First-principles data

Calculations on the Fd-3m LaRh2(110)/Cmc21 HfGeTe4(010) interface with r2SCAN+rVV10 yield a minimum atom–atom distance between film and substrate of 2.50 Å and an interface dipole barrier of -0.464 eV. Calculations on trigonal Ba3TeS2 (space group P-3m1) with r2SCAN+rVV10 and r2SCAN yield a strongest infrared line wavenumber of 149 cm⁻¹, a maximum IR mode intensity of 1060 km/mol, a combined IR intensity of all vibrational modes of 1847 km/mol and a maximum polar-mode LO frequency ω_LO of 237 cm⁻¹. With r2SCAN+rVV10, we obtain for hexagonal MoHfSi (space group P-62m) a theoretical band-gap energy of 0.00 eV. Calculations on holes in rhombohedral Ga4ZnAs4S (space group R3m) with HSE06+SOC yield a peak τ-scaled power factor σS²/τ at room temperature under the constraint abs(S) ≥ 100 μV K⁻¹ of 2.4 ×10¹⁰ W/(m K² s), a peak τ-scaled power factor σS²/τ at 600 K under the constraint abs(S) ≥ 100 μV K⁻¹ of 8.5 ×10¹⁰ W/(m K² s) and a peak τ-scaled power factor σS²/τ at 900 K under the constraint abs(S) ≥ 100 μV K⁻¹ of 17 ×10¹⁰ W/(m K² s). With DFT-r2SCAN, we obtain for Ca2Rh5AlSi2 (space group P4/mbm) a formation energy per atom of -0.88 eV per atom. Calculations on Ba2CoSi2O7 (space group C2/c) with r2SCAN+U yield a vibrational free energy F_vib at T = 50 K of 74 meV/atom, a vibrational free energy F_vib at T = 100 K of 72 meV/atom, a vibrational free energy F_vib at T = 200 K of 61 meV/atom, a vibrational free energy F_vib at T = 298 K of 43 meV/atom, a vibrational free energy F_vib at T = 600 K of -47 meV/atom and a vibrational free energy F_vib at T = 1000 K of -220 meV/atom. Calculations on monoclinic Y2CaPo4 (space group P2/m) with r2SCAN+rVV10 yield a volume of 36.4 A^3/atom. Calculations on triclinic Co2AgF12 (space group P-1) with r2SCAN+U+rVV10 yield a monolayer total magnetic moment of 9 μB per formula unit, a vertical distance between the top and bottom atoms of a layer of 7.37 Å, an interlayer distance in the bulk crystal of 8.20 Å and a shortest distance between atoms in adjacent layers of 2.77 Å. With DFT-r2SCAN, we obtain for tetragonal Sn2Hf2Sc2C (space group I4/mmm) an absorptive part of the interband relative permittivity at 0.5 eV of 23, an absorptive part of the interband relative permittivity at 0.75 eV of 13, an absorptive part of the interband relative permittivity at 1 eV of 18, an absorptive part of the interband relative permittivity at 1.25 eV of 21, an absorptive part of the interband relative permittivity at 1.5 eV of 19 and an absorptive part of the interband relative permittivity at 2 eV of 15. Calculations on orthorhombic Mg4SSe2Te (space group Pmm2) with DFT-PBEsol yield an incompressibility of 46 GPa. With DFT-HSE06, we obtain for rhombohedral BeNaKGeCl6 (space group R3) a theoretical band-gap energy of 5.34 eV. Calculations on hexagonal La5Ge3S (space group P63/mcm) with DFT-r2SCAN yield a Ge 4p electron count per atom (filled states) of 3.0, a normalized first moment of the occupied Ge 4p projected density of states about E_F of -1.53 eV, a S 3p electron count per atom (filled states) of 4.4 and a normalized first moment of the occupied S 3p projected density of states about E_F of -4.36 eV. With HSE06+D3, we obtain for zinc-blende ZnS a theoretical min. direct gap of 3.46 eV. Measurements on it find a band gap of 3.6 eV (sphalerite, at Γ). With DFT-r2SCAN, we obtain for cubic AuPtCaSr (space group F-43m) a bare Drude plasma energy of 5.56 eV, a lowest plasmon energy ħω_pl of 10.03 eV, a solar absorptance at zero transmittance of 43 %, a fraction of daylight transmitted by a 10-nm-thick film of 27 % and a mean interband ε″ (800–2500 nm) of 2.6. With DFT-r2SCAN, we obtain for Mn6NiPt (space group P4/mmm) an optical absorption per unit volume of a small spherical particle in water between 400 and 700 nm of 11 μm²/μm³ and an optical absorption per unit volume of a small spherical particle in water between 700 and 1350 nm of 4.7 μm²/μm³. With DFT-HSE06, we obtain for a random alloy of CuBSe1.781S0.219 (space group I-42d) a theoretical band-gap energy of 2.38 eV. With HISS, we obtain for the (010) face of monoclinic La6CO5 (space group C2/m) (slab thickness = 10.9 Å) a vacuum work function of 2.81 eV. Calculations on Ba8PtZn2 (space group C2/m) with r2SCAN+rVV10 yield a volume of 50.5 A^3/atom. With DFT-r2SCAN, we obtain for triclinic Bi6HgO20As4 (space group P-1) a Bi 6s electron count per atom (filled states) of 1.8, a barycentre of the filled part of the Bi 6s band referenced to the valence band edge E_v of -7.77 eV, a Bi 6p electron count per atom (filled states) of 1.3, a barycentre of the filled part of the Bi 6p band referenced to the valence band edge E_v of -3.39 eV, a Hg 5d electron count per atom (filled states) of 9.9 and a barycentre of the filled part of the Hg 5d band referenced to the valence band edge E_v of -4.82 eV. With r2SCAN+rVV10 shifted to the HSE06 gap, we obtain for triclinic C20H14N4 (space group P-1) a refractive index extrapolated to infinite wavelength of 1.94, a high-frequency dielectric constant of 3.78, a refractive index at 589 nm of 2.09, a double refraction at long wavelengths of 0.471, a birefringence value (Δn) at λ = 589 nm of 0.630 and a V_d of 4.8. With DFT-PBEsol, we obtain for monoclinic Zn6Sb3AsO12 (space group Pc) a density of 4.888 g/cm^3, a mean nearest-neighbour (NN) spacing of 1.916 Å, a lattice constant a of 8.308 Å, a b of 5.274 Å, a lattice parameter c of 16.07 Å and a conventional unit cell angle β of 98.64 °. Calculations on orthorhombic Sn5Tl2La3 (space group Cmmm) with DFT-r2SCAN yield a volume of 29.2 A^3/atom. Calculations on monoclinic In5Mg2 (space group C2/c) with DFT-r2SCAN yield a V_zz(Mg) of 0.18 ×10²¹ V/m², an EFG asymmetry (Mg) of 0.27, an absolute value of eQV_zz/h at the magnesium nucleus of 0.883 MHz and a frequency of the uppermost Mg NQR line of 0.261 MHz. With DFT-r2SCAN, we obtain for monoclinic ZrBa2Li2Se4S (space group Cm) an average bond length from S to its 2 closest atoms of 2.588 Å and an average bond length from Se to its 2 closest atoms of 2.548 Å. Calculations on CeSiI (space group P-3m1) with r2SCAN+rVV10 yield an electronic density of states N(E_F) with SO coupling of 0.41 per eV per atom. With r2SCAN+rVV10, we obtain for amorphous As0.49Te0.51 (remark: a learned potential made the glass) a c_v (harmonic, 100 K) of 0.189 J/g·K, a c_v (harmonic, 150 K) of 0.215 J/g·K, a c_v (harmonic, 200 K) of 0.227 J/g·K, a c_v (harmonic, 250 K) of 0.233 J/g·K, a c_v (harmonic, 300 K) of 0.237 J/g·K and a c_v (harmonic, 400 K) of 0.240 J/g·K. Calculations on monoclinic Ga4InPt (space group P21/m) with DFT-r2SCAN yield a volume of 18.5 A^3/atom. With DFT-HSE06, we obtain for Ag2Sc2GeO6 (space group C2/m) a theoretical band-gap energy of 3.33 eV. With DFT-r2SCAN, we obtain for tetragonal Zn5AgIr2 (space group I4/mmm) (+1% strain along the [100] axis, no transverse cell relaxation) a theoretical band-gap energy of 0.00 eV. Calculations on MoN (space group P63/mmc) with DFT-r2SCAN yield a worst-axis resistivity scaling figure of merit ρ_0 × λ of 25.1 ×10⁻¹⁶ Ω m². Calculations on the F-Mg pair (F(O)–Mg(Al)) in theta-Al2O3 with DFT-HSE06 yield a pair binding energy (E_F at the VBM, > 0 is attractive) of 0.37 eV, a pair binding energy (E_F at midgap, > 0 is attractive) of 0.97 eV, a pair binding energy (E_F at the CBM, > 0 is attractive) of 0.28 eV and a pair binding energy (neutral defects, > 0 is attractive) of 6.73 eV. With r2SCAN+SOC, we obtain for orthorhombic Al (space group Cmcm) a volume of 17.3 A^3/atom. Experiment gives Al (Fm-3m) a volume of 16.60 Å³/atom (diffraction).